Simulation summary

Q: What does r2SCAN, quasi-harmonic to first order give for CdAl2S4 in Pc?
A: The mean linear thermal expansion at 300 K by r2SCAN is 7.7 10⁻⁶/K, the mean linear thermal expansion from 300 to 1000 K by r2SCAN is 8.6 10⁻⁶/K, the mean Grüneisen parameter at 300 K by r2SCAN is 0.57 and the thermal pressure coefficient at 300 K by r2SCAN is 0.88 MPa/K.

Task: estimate the r2SCAN result for AlAgPdSc in F-43m.
Answer: bulk modulus 122 GPa

Task: estimate the PBEsol result for Ni2GaZn in P63/mmc.
Answer: lowest optical phonon at the zone centre (negative if imaginary) 80.84 cm⁻¹, resistivity from phonons at 300 K (in the basal plane) 8.697 μΩ cm, resistivity from phonons at 300 K (along c) 14.84 μΩ cm, electron-phonon coupling constant λ 0.323 and electrons' mean free path at 300 K 8.763 nm

Task: estimate the r2SCAN result for gamma2-Al₈Cr₅.
Answer: plasma frequency 1.46 eV, rms Fermi velocity 2.17 ×10⁵ m/s, resistivity times mean free path 57.3 ×10⁻¹⁶ Ω m², lowest plasma frequency 1.44 eV, highest plasma frequency 1.47 eV and resistivity times mean free path along best axis 55.8 ×10⁻¹⁶ Ω m²

Task: estimate the r2SCAN+rVV10 result for IrLa₄Se₂S in P2/m.
Answer: mean Bader charge (La) 1.58 e, mean Bader charge (Ir) -2.03 e, mean Bader charge (Se) -1.40 e and mean Bader charge (S) -1.49 e

Q: What does r2SCAN+U give for SrCuNiF6 in C2?
A: The quadrupole coupling size (Cu) is 146 MHz, the highest NQR line (Cu) is 73.2 MHz, the field gradient Vzz (Ni) is 1.97 ×10²¹ V/m², the field gradient's asymmetry (Ni) is 0.05, the quadrupole coupling size (Ni) is 7.73 MHz and the highest NQR line (Ni) is 3.87 MHz.

Task: estimate the r2SCAN result for Ni2PdGa in P4/mmm.
Answer: interband ε2 (0.5 eV) 35, interband ε2 (0.75 eV) 57, interband ε2 (1 eV) 49, interband ε2 (1.25 eV) 48, interband ε2 (1.5 eV) 46 and interband ε2 (2 eV) 26

Q: What does r2SCAN+rVV10 give for the Sn₄In₂NiSc₂ (100) surface in Cmmm (slab thickness = 8.5 Å)?
A: The density of states within about 0.2 eV of the Fermi level is 0.616 states/eV per atom.

Task: estimate the r2SCAN result for Ni₄MnCa₂As₃ in P-4m2.
Answer: largest spin moment within a sphere 3.71 μB

Q: What does SCAN+rVV10 give for CuNiCaSi in P-6m2?
A: The density of states within about 0.2 eV of the Fermi level is 0.433 states/eV per atom.

Task: estimate the r2SCAN result for Ga₂RbCsH₈ in R-3m.
Answer: mean Bader charge (Cs) 0.84 e, mean Bader charge (Rb) 0.87 e, mean Bader charge (Ga) 1.02 e and mean Bader charge (H) -0.47 e

Q: What does r2SCAN give for a neutral N vacancy in HgScHf2N2 in P63/mmc?
A: The change of the net moment by a vacancy is 0.00 μB.

Q: What does Boltzmann equation in r2SCAN give for chalcopyrite ZnSiP2 in I-42d (temperature: 300)?
A: The mean lattice thermal conductivity in r2SCAN at 300 K is 27.7 W/(m K), the lattice thermal conductivity in its worst direction at 300 K by the Boltzmann equation in r2SCAN is 27.57 W/(m K), the ratio of the best direction's lattice thermal conductivity to the worst's at 300 K by the Boltzmann equation in r2SCAN is 1.01, the mean width of the phonons, as a share of their frequency, at 300 K by the Boltzmann equation in r2SCAN is 0.62 % and the share of the lattice thermal conductivity that is tunnelling between modes at 300 K by the Boltzmann equation in r2SCAN is 0.58 %.

Q: What does PBEsol give for CuNi₂Co in P4/mmm (same cell size and shape as CoPt₂Cu)?
A: The lowest optical phonon at the zone centre (negative if imaginary) is 97.52 cm⁻¹.

Task: estimate the r2SCAN result for Nb₂YN₄ in Cmcm.
Answer: shear modulus 154 GPa, Young's modulus 385 GPa, Poisson ratio 0.25, density 6.69 g/cm³, hydrostatic bulk modulus 254 GPa and universal anisotropy index 0.14

Q: What does r2SCAN+rVV10 give for hcp Au in P6₃/mmc?
A: The volume is 17 Å³/atom.
Experimentally, it has a volume of 17.77 Å³/atom (diffraction).

Q: What does DD-RSH-CAM give for interstitial Mg in Mg5ZnO6 in C2/m (remark: further charges may be stable)?
A: The transition level above valence band (+2/+1) is 6.10 eV, the transition level below conduction band (+2/+1) is 1.33 eV, the transition level above valence band (+1/0) is 6.44 eV and the transition level below conduction band (+1/0) is 1.00 eV.

Task: estimate the HSE06+SOC result for Mg₂BaGe₂ in I4/mmm.
Answer: undoped conductivity over relaxation time (300 K) 73 ×10¹⁸ per Ω m s, undoped conductivity over relaxation time (600 K) 77 ×10¹⁸ per Ω m s and undoped conductivity over relaxation time (900 K) 85 ×10¹⁸ per Ω m s

Task: estimate the HSE06+SOC result for conduction-band electrons in AlAgSiO₄ in I-4.
Answer: Seebeck coefficient at 300 K (doping 1e+18 per cm³) -395 μV/K, Seebeck coefficient at 300 K (doping 1e+19 per cm³) -205 μV/K and Seebeck coefficient at 300 K (doping 1e+20 per cm³) -64 μV/K

Q: What does r2SCAN give for the Fe₈Mn (310) surface in I4/mmm?
A: The work function is 4.0 eV.

Task: estimate the r2SCAN result for Gd₃WO₉B in P6₃.
Answer: electron density of states mass 2.5 m_e, effective density of conduction states at 300 K 9.7e+19 per cm³, distance to the next conduction band of its spin 0.18 eV, distance to the conduction bottom of the other spin 0.02 eV, hole mass 3.9 m_e and hole density of states mass 3.0 m_e

Task: estimate the r2SCAN result for Ta3NbC2N2 in P3m1.
Answer: lattice constant a 3.260 Å and lattice constant c 11.77 Å

Task: estimate the r2SCAN result for Be₂Zr₅ScB₁₀ in P2/m.
Answer: formation energy -0.9 eV/atom

Q: What does r2SCAN+U give for FeLiAsO₄ in C222₁?
A: The magnetic moment is 0.0 μB/atom.